| Crystal | Space group | Theory | Result | measured |
|---|---|---|---|---|
| LiNbO3 | C2/c | DFT (r2SCAN) | V_zz at the Nb nucleus 4.92 ×10²¹ V/m²; Nb quadrupolar asymmetry parameter η_Q 0.10; magnitude of the Nb quadrupole coupling constant 38.0 MHz; highest Nb NQR frequency 6.33 MHz | LiNbO3 (R3c): quadrupole coupling 22.02 MHz (for Nb, for ⁹³Nb) |
| C₁₂H₁₆Br₂N₂Na₂O₇S₂ | C2, #5 | r2SCAN+rVV10 | V_zz at the Na nucleus -0.69 ×10²¹ V/m²; Na quadrupolar asymmetry parameter η_Q 0.67; magnitude of the Na quadrupole coupling constant 1.74 MHz; highest Na NQR frequency 0.934 MHz; V_zz at the N nucleus 12.0 ×10²¹ V/m²; N quadrupolar asymmetry parameter η_Q 0.95 | - |
| ScY₂LaS₄ | P2/m, #10 | DFT (r2SCAN) | V_zz at the La nucleus -2.41 ×10²¹ V/m²; La quadrupolar asymmetry parameter η_Q 0.56; magnitude of the La quadrupole coupling constant 12.0 MHz; highest La NQR frequency 2.49 MHz; V_zz at the Sc nucleus -0.26 ×10²¹ V/m²; Sc quadrupolar asymmetry parameter η_Q 0.37 | - |
| CaLaY2Bi4 | P2/m | r2SCAN+rVV10 | V_zz at the Ca nucleus -0.08 ×10²¹ V/m²; Ca quadrupolar asymmetry parameter η_Q 0.66; magnitude of the Ca quadrupole coupling constant 0.081 MHz; highest Ca NQR frequency 0.017 MHz; V_zz at the La nucleus 0.50 ×10²¹ V/m²; La quadrupolar asymmetry parameter η_Q 0.11 | - |
| YZnGe | P-6m2 | DFT (r2SCAN) | V_zz at the Y nucleus 1.67 ×10²¹ V/m²; Y quadrupolar asymmetry parameter η_Q 0.00; V_zz at the Zn nucleus 1.52 ×10²¹ V/m²; Zn quadrupolar asymmetry parameter η_Q 0.00; magnitude of the Zn quadrupole coupling constant 4.48 MHz; highest Zn NQR frequency 1.34 MHz | - |
| Zn₂BaSi₂ | I4/mmm, #139 | DFT (r2SCAN) | V_zz at the Ba nucleus 5.83 ×10²¹ V/m²; Ba quadrupolar asymmetry parameter η_Q 0.00; magnitude of the Ba quadrupole coupling constant 33.3 MHz; highest Ba NQR frequency 16.6 MHz; V_zz at the Zn nucleus -1.97 ×10²¹ V/m²; Zn quadrupolar asymmetry parameter η_Q 0.00 | - |
| ZrSrNa₂Cl₈ | P2/m, #10 | r2SCAN+rVV10 | V_zz at the Na nucleus 0.59 ×10²¹ V/m²; Na quadrupolar asymmetry parameter η_Q 0.29; magnitude of the Na quadrupole coupling constant 1.48 MHz; highest Na NQR frequency 0.751 MHz; V_zz at the Sr nucleus -10.6 ×10²¹ V/m²; Sr quadrupolar asymmetry parameter η_Q 0.56 | - |
| PdNi₅P₂ | Immm, #71 | DFT (r2SCAN) | V_zz at the P nucleus -3.64 ×10²¹ V/m²; P quadrupolar asymmetry parameter η_Q 0.94 | - |
| Cu₃AsO₄ | P4̄3m, #215 | DFT (r2SCAN) | V_zz at the Cu nucleus 5.60 ×10²¹ V/m²; Cu quadrupolar asymmetry parameter η_Q 0.00; magnitude of the Cu quadrupole coupling constant 29.8 MHz; highest Cu NQR frequency 14.9 MHz; V_zz at the As nucleus 0.00 ×10²¹ V/m²; V_zz at the O nucleus 12.0 ×10²¹ V/m² | - |
| Pd₅CaP₂ | Immm, #71 | DFT (r2SCAN) | V_zz at the Ca nucleus 0.85 ×10²¹ V/m²; Ca quadrupolar asymmetry parameter η_Q 0.84; magnitude of the Ca quadrupole coupling constant 0.836 MHz; highest Ca NQR frequency 0.166 MHz; V_zz at the P nucleus 4.08 ×10²¹ V/m²; P quadrupolar asymmetry parameter η_Q 0.62 | - |
| Sc2CoNiGa | Imm2 | DFT (r2SCAN) | V_zz at the Ga nucleus 10.7 ×10²¹ V/m²; Ga quadrupolar asymmetry parameter η_Q 0.62; magnitude of the Ga quadrupole coupling constant 44.1 MHz; highest Ga NQR frequency 23.4 MHz | - |
| ZrMg₃Sc₄ | P4/mmm, #123 | DFT (r2SCAN) | V_zz at the Zr nucleus 2.99 ×10²¹ V/m²; Zr quadrupolar asymmetry parameter η_Q 0.00; magnitude of the Zr quadrupole coupling constant 12.7 MHz; highest Zr NQR frequency 3.82 MHz | - |
| PuBr₂Cl₆ | C2/c, #15 | r2SCAN+rVV10 | V_zz at the Br nucleus 129 ×10²¹ V/m²; Br quadrupolar asymmetry parameter η_Q 0.02; magnitude of the Br quadrupole coupling constant 962 MHz; highest Br NQR frequency 481 MHz | - |
| AgCuPd₁₄ | Amm2, #38 | DFT (r2SCAN) | V_zz at the Cu nucleus 0.56 ×10²¹ V/m²; Cu quadrupolar asymmetry parameter η_Q 0.63; magnitude of the Cu quadrupole coupling constant 3.00 MHz; highest Cu NQR frequency 1.60 MHz; V_zz at the Ag nucleus 2.15 ×10²¹ V/m²; Ag quadrupolar asymmetry parameter η_Q 0.34 | - |
| η-Ni₂Nb₃Si | - | DFT (r2SCAN) | V_zz at the Nb nucleus -9.61 ×10²¹ V/m²; Nb quadrupolar asymmetry parameter η_Q 0.49; magnitude of the Nb quadrupole coupling constant 74.4 MHz; highest Nb NQR frequency 12.2 MHz; V_zz at the Ni nucleus -0.76 ×10²¹ V/m²; Ni quadrupolar asymmetry parameter η_Q 0.00 | - |
| TiTlCsTe₃ | C2/c, #15 | r2SCAN+rVV10 | V_zz at the Cs nucleus -5.98 ×10²¹ V/m²; Cs quadrupolar asymmetry parameter η_Q 0.24; magnitude of the Cs quadrupole coupling constant 0.496 MHz; highest Cs NQR frequency 0.106 MHz; V_zz at the Tl nucleus -7.83 ×10²¹ V/m²; Tl quadrupolar asymmetry parameter η_Q 0.19 | - |
| NaCs₂Sb | P6₃/mmc, #194 | r2SCAN+rVV10 | V_zz at the Cs nucleus -2.44 ×10²¹ V/m²; Cs quadrupolar asymmetry parameter η_Q 0.00; magnitude of the Cs quadrupole coupling constant 0.203 MHz; highest Cs NQR frequency 0.043 MHz; V_zz at the Na nucleus 1.73 ×10²¹ V/m²; Na quadrupolar asymmetry parameter η_Q 0.00 | - |
| Rh₇Sr₂P₆ | P4̄2₁m, #113 | DFT (r2SCAN) | V_zz at the Sr nucleus -1.92 ×10²¹ V/m²; Sr quadrupolar asymmetry parameter η_Q 0.69; magnitude of the Sr quadrupole coupling constant 14.1 MHz; highest Sr NQR frequency 2.27 MHz | - |
| BiCuO(AsO4) | P-1 | r2SCAN+U | V_zz at the Bi nucleus -63.1 ×10²¹ V/m²; Bi quadrupolar asymmetry parameter η_Q 0.33; magnitude of the Bi quadrupole coupling constant 644 MHz; highest Bi NQR frequency 106 MHz; V_zz at the Cu nucleus -19.2 ×10²¹ V/m²; Cu quadrupolar asymmetry parameter η_Q 0.35 | - |
| InZn₂Y₂ | Cmmm, #65 | DFT (r2SCAN) | V_zz at the In nucleus 7.91 ×10²¹ V/m²; In quadrupolar asymmetry parameter η_Q 0.08; magnitude of the In quadrupole coupling constant 148 MHz; highest In NQR frequency 24.6 MHz | - |
| In₃MoNb₁₂ | Pmmm, #47 | DFT (r2SCAN) | V_zz at the Mo nucleus -1.23 ×10²¹ V/m²; Mo quadrupolar asymmetry parameter η_Q 0.19; magnitude of the Mo quadrupole coupling constant 0.654 MHz; highest Mo NQR frequency 0.195 MHz | - |
| SnUTl₂Se₄ | P2/m, #10 | r2SCAN+rVV10 | V_zz at the Sn nucleus 1.59 ×10²¹ V/m²; Sn quadrupolar asymmetry parameter η_Q 0.27 | - |
| Ba₂LiB₅O₁₀ | P2₁/m, #11 | DFT (r2SCAN) | V_zz at the Li nucleus -0.111 ×10²¹ V/m²; Li quadrupolar asymmetry parameter η_Q 0.03; magnitude of the Li quadrupole coupling constant 0.107 MHz; highest Li NQR frequency 0.054 MHz; V_zz at the Ba nucleus -7.79 ×10²¹ V/m²; Ba quadrupolar asymmetry parameter η_Q 0.89 | - |
| RbKRhF6 | P3m1 | DFT (r2SCAN) | V_zz at the Rb nucleus 0.86 ×10²¹ V/m²; Rb quadrupolar asymmetry parameter η_Q 0.00; magnitude of the Rb quadrupole coupling constant 2.77 MHz; highest Rb NQR frequency 1.39 MHz; V_zz at the K nucleus 0.136 ×10²¹ V/m²; K quadrupolar asymmetry parameter η_Q 0.00 | - |